With DFT (LDA), we obtain for BN (P-6m2) a V/N of 8.4 Å3/atom. Experiment gives BN (F-43m) a volume of 5.91 Å³/atom (diffraction). With DFT-r2SCAN, we obtain for lithium uranate (Cmce) a V/N of 11.9 Å3/atom. Experimentally, Li2UO4 (Pnma) has a volume of 11.73 Å³/atom (diffraction). With DFT-r2SCAN, we obtain for AcInAlH (P3m1) a V/N of 22.1 Å3/atom. With r2SCAN+rVV10, we obtain for antiperovskite Mg3AsN (Pm-3m) a V/N of 14.8 Å3/atom. Calculations on silver hexathiohypodiphosphate (P-1) with r2SCAN+D4 yield a V/N of 20.8 Å3/atom. Experimentally, Ag2PS3 (P212121) has a volume of 20.21 Å³/atom (diffraction). Calculations on YAcO2Cl2 (Ima2) with DFT-r2SCAN yield a V/N of 19.7 Å3/atom. With DFT-r2SCAN, we obtain for BaB2C4 (Ama2) a V/N of 13.3 Å3/atom. With GFN1-xTB (tight binding), we obtain for GaAlPAs (Pmm2) (+0.5% biaxial strain in the (001) plane) a V/N of 22.3 Å3/atom.